Q: What does HISS give for ZrMoS2Te2 (space group Cm)?
A: The electronic DOS in a window of about ±0.2 eV centered on the Fermi energy is 0.280 states/eV per atom.

Q: What does r²SCAN give for double perovskite NaCa2IO6(010) surface (terminated by O over O)?
A: The occupied surface-state energy referenced to the valence band top is 0.62 eV and the tensile surface stress τ averaged over in-plane directions is -0.3 N/m.

Q: What does r2SCAN+rVV10 give for InGaTe (space group P3m1, No. 156)?
A: The orbital-resolved DOS at EF for In 5s (eV⁻¹ per In atom) is 0.088, the orbital-resolved DOS at EF for In 5p (eV⁻¹ per In atom) is 0.27, the orbital-resolved DOS at EF for Ga 4s (eV⁻¹ per Ga atom) is 0.11, the orbital-resolved DOS at EF for Ga 4p (eV⁻¹ per Ga atom) is 0.21, the orbital-resolved DOS at EF for Te 5s (eV⁻¹ per Te atom) is 0.038 and the orbital-resolved DOS at EF for Te 5p (eV⁻¹ per Te atom) is 0.14.

Q: What does PBEsol+SOC give for HfMnPtRh (space group F-43m, No. 216)?
A: The magnetization M is 1.1 μB/atom.

Q: What does r²SCAN give for ZrTiCuAu (space group P4mm, No. 99) (remark: metallic, and in good metals electrons carry most of the heat)?
A: The ratio of bulk modulus to shear modulus is 2.27, the vl is 4.67 km/s, the transverse elastic wave velocity vt is 2.46 km/s, the mean sound speed is 2.75 km/s, the θ_Debye is 318 K and the glass limit of κ_lat is 0.80 W m-1 K-1.

Q: What does PBEsol+DMFT give for Mn3AlB4 (space group Pmmm, No. 47) (-1% equibiaxial strain in (001))?
A: The calculated electronic band gap is 0.0 eV.

Q: What does r²SCAN give for Ba2AgGe2Si (space group Fmmm, No. 69)?
A: The volume per atom is 28 Å³ per atom.

Q: What does GGA-PBEsol give for a neutral Rb vacancy in Rb2KMnF6 (space group I4/m) (30-atom cell)?
A: The total magnetization of the cell is 11 Bohr magnetons and the maximum local spin moment is 3.327 Bohr magnetons.

Task: estimate the HSE result for Rb2Ni3InF12 (space group R-3m).
Answer: calculated bandgap Eg for a single spin orientation 5.68 eV

Q: What does r²SCAN give for Ca4SiGe (space group R-3m)?
A: The K0 is 39 GPa.

Q: What does r2SCAN+rVV10 give for AgHgI2 (space group P-1, No. 2)?
A: The E_exfol is 14.5 meV Å⁻², the exfoliation energy is 67 meV per atom and the IE (monolayer) is 6.00 eV.

Q: What does r²SCAN give for pyrite-type PdN2(110) surface (5.1-Å-thick slab) (remark: doubtful)?
A: The WF is 4.8 eV.

Task: estimate the r²SCAN result for AgAlCr4S8 (space group F-43m, No. 216).
Answer: ΔE_hull 0.0 meV per atom, atomization energy per atom 4.17 eV/atom and ρ 3.88 g/cm³

Q: What does r2SCAN+U give for Y2MgMnO6(111) surface (space group C2/m, No. 12) (terminated by O over O and O)?
A: The occupied surface-state energy referenced to the valence band top is 0.32 eV, the empty surface state depth below EC is 0.95 eV and the tensile surface stress τ averaged over in-plane directions is 1.4 N/m.

Task: estimate the r2SCAN+rVV10 result for AgMn2GeTe4 (space group I-42m).
Answer: K0 42 GPa

Task: estimate the r2SCAN with HSE06 band edges result for Cd_Ag in AgNO3 (space group R3c, No. 161) (equilibrated with the crystal's decomposition phases) (remark: further charges may be stable).
Answer: ΔEf(q = +1) with the Fermi energy at the VBM -0.76 eV

Q: What does PET-OMat-S (machine-learned potential) give for CrBiO3 (space group Pm-3m, No. 221)?
A: The volume per atom is 12 Å³ per atom.
Measurements on CrBiO3 (C2/c) find a volume of 11.77 Å³/atom (80 K, diffraction).

Q: What does HSE give for diffusion of Hf-site Sc via Hf vacancies in polar orthorhombic HfO2 (charge state -5) (remark: The guest and the vacancy have formal charges of one sign, so they may repel, and be kept together only by the definition; The r2SCAN search in 96 sites also met a path whose top is at only about 2.2 eV; this method missed its lab check)?
A: The migration energy along the [0 0 1] direction is 2.75 eV.

Q: What does r2SCAN+U give for orthorhombic FeAlO3 (at T = 300 K)?
A: The κL along a in a single 100 nm grain is 5.6 W m-1 K-1, the intragranular κ_lat along the b axis (grain size 100 nm) is 4.3 W m-1 K-1 and the grain-interior phonon thermal conductivity parallel to c at 100 nm grain size is 4.4 W m-1 K-1.

Q: What does r²SCAN give for Ti12CuGa3 (space group P4/mmm)?
A: The magnetization M is 0.0 μB/atom.

Q: What does r²SCAN give for Ru2Rh (space group C2/m, No. 12)?
A: The unscreened free-carrier plasma energy ħω_p is 7.25 eV, the minimum principal-axis bare plasma energy ħω_p,min is 6.24 eV, the first (lowest) plasmon energy is 10.30 eV, the −Re(ε)/Im(ε) at a wavelength of 633 nm is 0.13, the absorptance averaged over the solar spectrum in the opaque limit is 25 % and the visible transmittance T_vis at a film thickness of 10 nm is 6 %.

Task: estimate the r2SCAN+rVV10 result for Ba4As2O (space group Cmce).
Answer: hole effective mass along the c axis 0.42 mₑ, hole mass along the a-axis 0.52 mₑ and hole effective mass along [010] 1.9 mₑ

Q: What does SevenNet-0 (machine-learned potential) give for YGaGe2 (space group P4/mmm)?
A: The heat of formation is -0.5 eV/atom.

Q: What does r²SCAN give for La4Mg3Fe (space group P4/mmm)?
A: The calculated electronic band gap is 0.0 eV.